r2SCAN meta-GGA run on ZrTiFe2Ir2Ga2 (space group P-4m2), P-4m2-type order, 67% pairs of dissimilar atoms finished: density of electronic states g(E) within roughly 0.4 eV on either side of the Fermi level = 0.216 states/eV per atom, relative energy vs. the P-4m2 ordering with 100% heteroatomic pairs = 80.81 meV per atom
r2SCAN meta-GGA run on Ca2PdSn (space group Amm2) finished: spectral width of the hyperbolic regime = 0.00 eV, interband ε_2 averaged over 800–2500 nm = 16
r2SCAN meta-GGA run on LaGaO3 (space group I4/mcm) finished: EFG V_zz (La) = -14.5 ×10²¹ V/m², electric field gradient asymmetry η at the lanthanum nucleus = 0.00, unsigned quadrupole coupling constant (QCC) of La = 72.4 MHz, highest-frequency La NQR line = 15.5 MHz, EFG V_zz (Ga) = -0.36 ×10²¹ V/m², electric field gradient asymmetry η at the gallium nucleus = 0.00
CHGNet 0.3.0 (machine-learned potential) run on HfZr2O (space group C2), at 12 GPa finished: V/N = 17 Å^3/atom
HSE06 + SOC run on ZnCdSe (18.75% Zn)/Hg0.5625Zn0.125Cd0.25Mg0.0625S0.4375Se0.5625 heterostructure, (001) orientation, at the in-plane lattice constant of Zn0.25Cd0.75Se finished: barrier height for electrons going from Zn0.1875Cd0.8125Se to Hg0.5625Zn0.125Cd0.25Mg0.0625S0.4375Se0.5625 = -0.544 eV, barrier height for holes going from Zn0.1875Cd0.8125Se to Hg0.5625Zn0.125Cd0.25Mg0.0625S0.4375Se0.5625 = -0.104 eV, calculated band gap E_g of Zn0.1875Cd0.8125Se = 1.49 eV, calculated band gap E_g of Hg0.5625Zn0.125Cd0.25Mg0.0625S0.4375Se0.5625 = 0.842 eV
r2SCAN+rVV10 run on Ti3InN(110)/Ir3Ge7(110) finished: W_sep = 3.91 J/m^2, shortest nearest-neighbour distance across the interface = 2.52 angstrom, work function difference (Ti3InN minus Ir3Ge7) = -1.31 eV
r2SCAN meta-GGA run on Li5Ni4GaTi2O12 (space group C2) finished: ΔE_f = -2.2 eV/atom
r2SCAN+rVV10 run on Y2PTe (space group R3m) finished: reflectance at 450 nm = 31 %, reflectance at 550 nm = 32 %, reflectance at 633 nm = 37 %, reflectance at 650 nm = 36 %
r2SCAN meta-GGA run on LaInS3 (space group Pnma) finished: centroid of the La-projected phonon DOS = 98 cm^-1, centroid of the In-projected phonon DOS = 120 cm^-1, centroid of the S-projected phonon DOS = 221 cm^-1
r2SCAN meta-GGA run on (01-120)-oriented CdGa4P4S surface (space group R3m), top layer S, then CdGa4P4, from the bulk band edges finished: E_vac − E_CBM = 3.7 eV
HSE03 run on NaO3 (space group Imm2), (010) surface, 10.8 Å film finished: work function φ = 5.7 eV
r2SCAN meta-GGA run on Ga2S3 (space group P6122) finished: K_0 = 39 GPa; vs expt.: Ga2S3 (Cc): bulk modulus = 49 GPa (powder, high-pressure X-ray diffraction data of Lai et al.)
r2SCAN meta-GGA run on SmNi2Si2 (space group I4/mmm) finished: color coordinate L* = 67, a* = 10, b* = -1, C*_ab = 10
an independent-particle absorption spectrum (r2SCAN, shifted to HSE06's gap) run on Ba3ZrSnO6 (space group R-3c) finished: calculated absorption onset offset E_onset − E_g = 0.03 eV, birefringence at 589 nm = 0.026, n at 589 nm = 2.33
r2SCAN+rVV10 run on AcS (space group Fm-3m) finished: volume-normalised absorption cross-section of a small spherical particle in water over 400–700 nm = 59 μm²/μm³, volume-normalised absorption cross-section of a small spherical particle in water over 700–1350 nm = 4.9 μm²/μm³
r2SCAN meta-GGA run on Zr2AgGa (space group Fm-3m) finished: Zr–Ag nearest-neighbor distance = 2.93 angstrom, Zr–Ga nearest-neighbor distance = 2.93 angstrom
r2SCAN meta-GGA run on YClBr2 (space group C2/m), +1.5% biaxial strain parallel to (001) finished: calculated band-gap energy = 4.6 eV
r2SCAN+rVV10 run on Cu3Sc4Te8 (space group Imm2) finished: Cu–Te nearest-neighbor distance = 2.56 angstrom, Cu–Sc nearest-neighbor distance = 2.82 angstrom, Sc–Te nearest-neighbor distance = 2.87 angstrom
DFT (PBEsol) run on Ti2Ru3P2 (space group R3m) finished: calculated band-gap energy = 0.3 eV
r2SCAN meta-GGA run on Am3TaO6Cl3 (space group P63/m) finished: Am-projected spin moment magnitude from a calculation with spin-orbit coupling = 5.07 μB, total m_s (with SOC) = 16.52 μB per formula unit
r2SCAN with HSE06 band edges run on Zr3TiO8 (space group I-42m), interstitial Zr, in the growth that favours it most (remark: further charges may be stable) finished: energy of formation for net charge +4 with the electron chemical potential at the VBM = -10.68 eV, energy of formation for net charge +3 with the electron chemical potential at the VBM = -6.91 eV
DFT (PBEsol) run on Ta3Ni (space group Pm-3n) (remark: doubtful: the average over energy may be far from the value at the Fermi level itself, and can even change the other way) finished: density of electronic states g(E) within roughly 0.2 eV on either side of the Fermi level = 0.981 states/eV per atom
r2SCAN+rVV10 shifted to the HSE06 gap run on Ba3InP3 (space group Pnma) finished: RI (long-wavelength limit) = 2.92, high-frequency dielectric constant = 8.51, n at 589 nm = 3.41, optical birefringence (λ → ∞) = 0.082, birefringence at 589 nm = 0.183, photon energy at which the direct absorption coefficient reaches 1 μm⁻¹ = 1.54 eV
HSE06 hybrid DFT run on MgS (space group F-43m) finished: V/N = 23 Å^3/atom; vs expt.: MgS (Fm-3m): volume = 17.61 Å³/atom (diffraction)